Simulation summary

* tetragonal Ge5Te4Se (space group I4/mmm): HSE06 with spin–orbit coupling intrinsic σ/τ along the a axis at 300 K 0.027 ×10¹⁸ per Ω m s, intrinsic σ/τ along the a axis at 600 K 1.1 ×10¹⁸ per Ω m s, intrinsic σ/τ along the a axis at 900 K 5.3 ×10¹⁸ per Ω m s, undoped conductivity σ along lattice vector c divided by scattering time τ at 600 K 0.82 ×10¹⁸ per Ω m s, undoped conductivity σ along lattice vector c divided by scattering time τ at 900 K 3.8 ×10¹⁸ per Ω m s
* monoclinic In4Cu2Sr3 (space group C2/m): r2SCAN imaginary dielectric function ε2 (interband only) at 3 eV 8.8, imaginary dielectric function ε2 (interband only) at 5 eV 3.9
* triclinic AuPb2I7 (space group P-1), n-type carriers: HSE06 with spin–orbit coupling Seebeck coefficient at 600 K and a carrier concentration of 1e+18 cm⁻³ -694 uV/K, Seebeck coefficient at 600 K and a carrier concentration of 1e+19 cm⁻³ -496 uV/K, Seebeck coefficient at 600 K and a carrier concentration of 1e+20 cm⁻³ -297 uV/K, Seebeck coefficient at 600 K and a carrier concentration of 1e+21 cm⁻³ -95 uV/K
* rhombohedral AlHf6N (space group R-3): r2SCAN modulus of rigidity (G) 58 GPa, Young's modulus (Y) 151 GPa
* Ga4TeSeS2 (space group Cm), +2% biaxial strain in the (100) plane: PET-OMAD-S+D3(BJ) (machine-learned potential) lowest ω_opt(Γ) (< 0 if imaginary) 54.83 cm⁻¹
* monoclinic Pd2CrO6 (space group C2/m), two-dimensional (2D) nanosheet, 3-layer stack: r2SCAN+rVV10 cleavage energy 0.43 J m⁻²
* BaNiSn (space group Pnma): r2SCAN free-carrier plasma energy without interband screening 2.24 eV, minimum unscreened plasma energy over polarizations 1.39 eV, lowest plasmon energy 10.65 eV, fraction of incident sunlight absorbed by an opaque specimen 51 %, visible transmittance T_vis at a film thickness of 10 nm 43 %, width of the hyperbolic frequency range 0.00 eV
* tetragonal Sc2TeO6 (space group P4_2/mnm), Te_i: r2SCAN with HSE06 band edges (remark: further charges may be stable) trap level Et − Ev (+4/+6) 0.64 eV, trap depth Ec − Et (+4/+6) 3.70 eV, trap level Et − Ev (+2/+4) 2.03 eV, trap depth Ec − Et (+2/+4) 2.31 eV
* tetragonal GaIn4Pd (space group I4_1/amd): r2SCAN DOS at the Fermi level 0.35 per eV per atom
* rhombohedral La3O3S (space group R-3), at 300 kelvin: r2SCAN a-axis lattice thermal conductivity of a single 100 nm grain 5.4 W m⁻¹ K⁻¹, phonon thermal conductivity in the b direction inside one 100 nm grain 5.4 W m⁻¹ K⁻¹, c-axis κph within one 100 nm crystallite 2.8 W m⁻¹ K⁻¹
* tetragonal VRb2F4 (space group I4/mmm): r2SCAN K0 49 GPa
* orthorhombic MgBaO2 (space group Cmcm), V_O, crystallographic site 4a located at 0, 0, 0: HSE06 (remark: further charges may be stable) trap level Et − Ev (+1/+2) 2.38 eV, trap depth Ec − Et (+1/+2) 2.30 eV, trap level Et − Ev (0/+1) 3.38 eV, trap depth Ec − Et (0/+1) 1.30 eV
* orthorhombic AlNi2Er2 (space group Immm): r2SCAN energy released on reaction with solid magnesium 0.04 eV per Mg atom, first-stage gravimetric Mg uptake capacity 5.1 %
* RbLi2InBr6 (space group R-3): r2SCAN+rVV10 n(Rb 4p) per atom summed over filled states 6.0, occupied Rb 4p band center relative to the valence band maximum -9.19 eV, n(In 5s) per atom summed over filled states 0.9, occupied In 5s band center relative to the valence band maximum -5.28 eV, n(In 5p) per atom summed over filled states 1.5, n(Br 4p) per atom summed over filled states 5.5
* Mg2Pb (space group Fm-3m): HSE06 with spin–orbit coupling carrier concentration n = p in the undoped material at 300 K 1e+20 per cm³, carrier concentration n = p in the undoped material at 600 K 1.3e+20 per cm³, carrier concentration n = p in the undoped material at 900 K 1.7e+20 per cm³
* MgCu2Ga (space group Fm-3m): r2SCAN real part of the dielectric function at 633 nm 13, imaginary part of the dielectric constant at a wavelength of 633 nm 15
* orthorhombic ZnScY3 (space group Cmcm): r2SCAN volume dependence of the magnetic moment, ∂ln m/∂ln V 1.03, bulk modulus (K) 49.5 GPa
* tetragonal FeMnNb6 (space group I4/mmm): r2SCAN n(Nb 4d) per atom summed over filled states 4.3, occupied Nb 4d band center relative to the Fermi level -1.94 eV, n(Mn 3d) per atom summed over filled states 5.7, occupied Mn 3d band center relative to the Fermi level -2.23 eV, n(Fe 3d) per atom summed over filled states 6.7, occupied Fe 3d band center relative to the Fermi level -2.35 eV
* rhombohedral Zn3HgCdTe5 (space group R3m): HSE06 calculated max. energy gap near EF 1.173 eV, calculated ε(lowest unoccupied) − ε(highest occupied) 1.173 eV
* tetragonal GaIn3P4 (space group P-4m2): r2SCAN (remark: without LO-TO splitting) top zone-centre optical mode 349 cm⁻¹
* tetragonal Pt6MgSb (space group P4/mmm): r2SCAN plasma frequency ωp 3.22 eV, rms Fermi velocity ⟨v_F²⟩^(1/2) 3.44 ×10⁵ m/s, ρ0λ product 17.8 ×10⁻¹⁶ Ω m², minimum plasma energy ħω_p 3.21 eV, largest principal plasma frequency 3.24 eV, ρ0λ along the best axis 17.7 ×10⁻¹⁶ Ω m²
* monoclinic H2SO4 (space group C2/c): r2SCAN+rVV10 volume per atom 10.4 A^3/atom; vs measured: volume 11.15 Å³/atom (diffraction)
* film of largely disordered Nb3Ba on ZrO2: r2SCAN (remark: a learned potential made the glass) metal work function after separation from the dielectric 2.570 eV, unrelaxed W_sep 3.509 J m⁻²
* orthorhombic Cu2O (space group Imma), n-type carriers: HSE06 with spin–orbit coupling maximum PF/τ at 600 K with a Seebeck coefficient of at least 100 μV/K in magnitude 5.6 ×10¹⁰ W/(m K² s), maximum PF/τ at 900 K with a Seebeck coefficient of at least 100 μV/K in magnitude 12 ×10¹⁰ W/(m K² s)